Computed values

AuF [P21/m], holes; HSE06 with spin–orbit coupling; S (600 K, doping 1e+18 cm⁻³): 150 μV K⁻¹; S (600 K, doping 1e+19 cm⁻³): 200 μV K⁻¹; S (600 K, doping 1e+20 cm⁻³): 124 μV K⁻¹
trigonal U$_{2}$CoO$_{6}$ [P321, No. 150], at a temperature of 300 K; r²SCAN+U; Λ$_{median}$ of heat-carrying phonons: 54 nm; median group velocity of heat-carrying phonons: 2.3 km s⁻¹; median phonon scattering time for heat-carrying modes: 20 ps
TlBaSBr [R3m]; r²SCAN+rVV10; magnitude of e²qQ/h at the Br site: 7.37 MHz; Br NQR frequency ν$_{NQR}$ (highest line): 3.69 MHz
tetragonal Cr$_{2}$ScAgO$_{8}$ [I$\bar{4}$m2, No. 119]; r²SCAN with spin–orbit coupling (remark: The undoped crystal's own electrons and holes change the coefficient by 10 μV/K or more up to 10¹⁸ per cm³ at 600 K and up to 10¹⁹ at 900 K, and the second set's often at heavier doping and lower temperature too. Those values, of which some even have their sign reversed, hang on the gap, and on giving electrons and holes the same relaxation time. r2SCAN usually makes a gap too narrow. HSE06 gives these bands a gap of 1.73 eV); intrinsic conductivity per unit relaxation time (σ/τ) at T = 600 K: 0.0026 ×10¹⁸ per Ω m s; intrinsic conductivity per unit relaxation time (σ/τ) at T = 900 K: 0.058 ×10¹⁸ per Ω m s
cubic Cu$_{2}$Ti$_{4}$O [Fd$\bar{3}$m, No. 227], Ti 2p core level, reference: titanium, in space group 194; DFT-r2SCAN; electron binding energy with the Fermi level taken as zero: 453.91 eV; XPS chemical shift: 0.11 eV; core-level shift excluding final-state screening: 0.22 eV; BE shift due to core-hole screening: -0.10 eV
SrNiSn3 [I4mm]; DFT-r2SCAN; free-carrier plasma frequency: 4.3 eV; RMS Fermi speed: 0.69 ×10⁶ m/s; Allen–Dynes logarithmically averaged phonon energy: 11 meV; α²F(ω)/ω-weighted RMS phonon energy: 14 meV; λ⟨ω²⟩: 61 meV²; phonon energy at 50% of the integrated e-ph coupling strength λ: 11 meV
full-Heusler Fe$_{2}$MnSi, -1.5% (001) biaxial strain; DFT-HSE06; D(E) averaged from about 0.2 eV below to about 0.2 eV above E$_{F}$: 0.547 states/eV per atom; spin polarization near the Fermi level: -44.71 %; maximum spin magnetic moment on a single atom: 3.098 Bohr magnetons
beta-TeO2 [Pbca]; GW (G0W0@r²SCAN); theoretical minimum direct energy gap: 4.42 eV; quasi-particle pole strength at the valence band top: 0.78; Z$_{CBM}$: 0.82; theoretical electronic band gap E$_{g}$ with SOC included: 4.34 eV; theoretical direct gap E$_{g}$,dir with spin-orbit coupling included: 4.37 eV [experiment: optical gap = 3.7 eV (optical absorption)]
tetragonal FeLaSiN [P4/nmm, No. 129]; DFT-r2SCAN; CIELAB lightness: 68; CIELAB a*: 1; colour coordinate b*: 1; colour coordinate C* (CIELAB): 2
triclinic Mn$_{7}$H$_{4}$P$_{6}$O$_{24}$ [P$\bar{1}$, No. 2]; r²SCAN+U; elastic constant C$_{24}$: 2.3 GPa; elastic constant C$_{25}$: -2.9 GPa; elastic constant C$_{26}$: -0.3 GPa; elastic constant C$_{34}$: -1.5 GPa; elastic constant C$_{35}$: -8.1 GPa; elastic constant C$_{36}$: -0.3 GPa
tetragonal Ca$_{4}$MgO$_{5}$ [I4/m, No. 87]; DFT-PBEsol; lowest zone-center optical phonon frequency (negative if imaginary): -57.30 cm^-1
rhombohedral Zn$_{2}$Cd$_{3}$Se$_{2}$Te$_{3}$ [R3m, No. 160], -0.75% (0001) biaxial strain; DFT-r2SCAN; lowest zone-center optical phonon frequency (negative if imaginary): 23.77 cm^-1
rhombohedral Sr$_{7}$HfB$_{6}$O$_{18}$ [R$\bar{3}$, No. 148], at a temperature of 300 K; DFT-r2SCAN; cutoff frequency for 50% of the phonon heat transport in 100 nm grains: 45 cm^-1; cutoff frequency for 90% of the phonon heat transport in 100 nm grains: 174 cm^-1
orthorhombic BiRhCa [Pnma, No. 62], (100) facet, 7.3-Å-thick slab; DFT-r2SCAN; work function φ: 3.87 eV
orthorhombic Al$_{2}$FeY [Cmcm, No. 63]; DFT-r2SCAN; mean atomic volume: 18.4 Å3/atom
zircon-type yttrium orthoarsenate, electrons; HSE06 with spin–orbit coupling; S (600 K, doping 1e+18 cm⁻³): -487 μV K⁻¹; S (600 K, doping 1e+19 cm⁻³): -291 μV K⁻¹; S (600 K, doping 1e+20 cm⁻³): -120 μV K⁻¹
rhombohedral Cs$_{2}$PbTe$_{2}$O$_{6}$ [R$\bar{3}$m, No. 166]; r²SCAN shifted to the HSE06 gap; refractive index extrapolated to infinite wavelength: 1.91; clamped-ion dielectric permittivity ε(∞): 3.65; index of refraction at 589 nm: 1.96; long-wavelength birefringence: 0.120; birefringence at 589 nm: 0.136; reciprocal dispersive power: 24
rhombohedral Ca$_{8}$SrSb$_{6}$ [R$\bar{3}$, No. 148]; r²SCAN+rVV10; energy above the convex hull: 25 meV per atom; E$_{coh}$ per atom: 3.63 eV/atom; calculated density: 3.67 g/cm³; ΔH$_{f}$ (incl. SOC): -1.201 eV/atom
triclinic Mn$_{5}$Li$_{7}$O$_{12}$ [P$\bar{1}$, No. 2]; r²SCAN+U; number of electrons in occupied 3d states per Mn atom: 4.9; manganese 3d band centre (filled states only, valence band top at zero): -4.13 eV; number of electrons in occupied 2p states per O atom: 5.1; oxygen 2p band centre (filled states only, valence band top at zero): -3.53 eV
rhombohedral CrMnK$_{3}$O$_{8}$ [R3m, No. 160], Ba-on-K substitution (Ba$_\text{K}$), on the 3a site, fractional coordinates 0, 0, 0.19; r²SCAN with HSE06 band edges (remark: further charges may be stable; Its formation energy is below zero at every Fermi level, so either the crystal takes up this defect in bulk, or a competing phase that would limit it isn't listed); ε(0/+1) − E$_{v}$: 0.68 eV; E$_{c}$ − ε(0/+1): 1.37 eV
Er2RuIn [P4/mmm]; DFT-r2SCAN; reflectance (λ = 450 nm): 49 %; reflectance (λ = 550 nm): 48 %; reflectance (λ = 633 nm): 51 %; reflectance (λ = 650 nm): 52 %
rhombohedral InNb$_{3}$P$_{6}$O$_{24}$ [R3, No. 146]; r²SCAN with spin–orbit coupling; spin-orbit-induced spin splitting in the valence band: 12 meV; valence-band spin-splitting coefficient α: 0.20 eV Å; conduction band spin-splitting energy: 3 meV; conduction-band spin-splitting coefficient α: 0.06 eV Å
CaCu2In5 [Immm]; DFT-r2SCAN; free-carrier plasma frequency: 5.08 eV; √⟨v_F²⟩: 9.21 ×10⁵ m/s; ρ$_{0λ}$ product: 18.3 ×10⁻¹⁶ Ω m²; smallest principal plasma frequency: 4.41 eV; ω$_{p}$,max: 5.98 eV; resistivity × MFP along the best axis: 13.6 ×10⁻¹⁶ Ω m²
trigonal Ga$_{3}$BN$_{2}$P$_{2}$ [P3m1, No. 156], neutral Ga vacancy (V$_\text{Ga}$) (site 2 of 3), 32 atoms/cell; DFT-PBEsol; D(E) averaged from about 0.4 eV below to about 0.4 eV above E$_{F}$: 0.138 states/eV per atom